Experiment gives CoO (I4/mmm, 4 atoms per cell, diffraction) a volume of the conventional unit cell of 38 Å³.
Experiment gives FeAgSe2O6 (Pna21, Z = 4, diffraction) a volume of the conventional unit cell of 558 Å³.
Experiments find that Cs2NaEuBr6 (elpasolite (cubic K2NaAlF6 type), Fm-3m, Z = 4, powder X-ray diffraction) has a volume of the conventional unit cell of 1470 Å³.
Experiment gives Ho2O3 (Ia-3, Z = 16, diffraction) a volume of the conventional unit cell of 1190 Å³.
Experiments find that ReO3 (cubic ReO3 type, Pm-3m, Z = 1, approximate value) has a volume of the conventional unit cell of 53 Å³.
Experiment gives Pu2C3 (bcc, I-43d, Z = 8) a volume of the conventional unit cell of 537 Å³.
Experiment gives PbZrS3 (Pnma, 20 atoms per cell, diffraction) a volume of the conventional unit cell of 473 Å³.
Experiment gives LuCr6Ge6 (P6/mmm, Z = 1, single crystal, 295 K, single-crystal X-ray diffraction) a volume of the conventional unit cell of 190 Å³.
Experiment gives LiTaO3 (rhombohedral perovskite, R3c, hexagonal axes, Z = 6) a volume of the conventional unit cell of 317 Å³.
Experiment gives TiZrF6 (Fm-3m, Z = 4, diffraction) a volume of the conventional unit cell of 553 Å³.
Experiments find that KAlSiO4 (kalsilite, P63, 14 atoms per cell, natural, X-ray diffraction) has a volume of the conventional unit cell of 200 Å³.
Experiment gives RbBO2 (R-3c, hexagonal axes, Z = 18) a volume of the conventional unit cell of 1180 Å³.
Experiment gives NbN (rocksalt, Fm-3m, Z = 4) a volume of the conventional unit cell of 85 Å³.
Experiments find that ErP (Fm-3m, Z = 4) has a volume of the conventional unit cell of 175 Å³.
Experiments find that Pb3O4 (minium, P42/mbc, 28 atoms per cell) has a volume of the conventional unit cell of 510 Å³.
Experiment gives AlCo (β, cP2, Pm-3m, Z = 1) a volume of the conventional unit cell of 24 Å³.
Experiments find that ZrTe2 (P-3m1, Z = 1, single crystal, single-crystal X-ray diffraction) has a volume of the conventional unit cell of 89 Å³.
Experiments find that FeAs (Pnma, 8 atoms per cell, 4 K, neutron powder diffraction) has a volume of the conventional unit cell of 110 Å³.
Experiments find that Gd2O3 (C-type (cubic Mn2O3 type), Ia-3, Z = 16) has a volume of the conventional unit cell of 1260 Å³.
Experiment gives HfAu2 (MoSi2 type, I4/mmm, 6 atoms per cell) a volume of the conventional unit cell of 108 Å³.
Experiments find that Yb3In3Ge2Au (P-62m, Z = 1, 293 K, diffraction) has a volume of the conventional unit cell of 205 Å³.
Experiment gives Al4C3 (D7_1, R-3m, hexagonal axes, Z = 3) a volume of the conventional unit cell of 238 Å³.
Experiments find that C16H16HgN2O8S2 (P-1, 45 atoms per cell, 293 K, diffraction) has a volume of the conventional unit cell of 482 Å³.
Experiment gives TiP (TiAs type, P63/mmc, 8 atoms per cell, 298 K) a volume of the conventional unit cell of 126 Å³.
Experiments find that CoSe2 (cP12, Pa-3, Z = 4) has a volume of the conventional unit cell of 201 Å³.
Experiments find that RbGeBiS4 (P21/c, Z = 4, 153 K, diffraction) has a volume of the conventional unit cell of 767 Å³.
Experiment gives YNiSi (Pnma, 12 atoms per cell, Guinier powder X-ray diffraction) a volume of the conventional unit cell of 205 Å³.
Experiment gives CsBSi2O6 (kirchhoffite, I41/acd, 160 atoms per cell) a volume of the conventional unit cell of 2190 Å³.
Experiment gives Li2O (Fm-3m, 12 atoms per cell, diffraction) a volume of the conventional unit cell of 98 Å³.
Experiment gives CaAu5 (F-43m, 24 atoms per cell, powder) a volume of the conventional unit cell of 465 Å³.
Experiments find that H18C8N4O5 (C2, 70 atoms per cell, 122 K, diffraction) has a volume of the conventional unit cell of 579 Å³.
Experiments find that PbBr2 (Pnma, Z = 4) has a volume of the conventional unit cell of 364 Å³.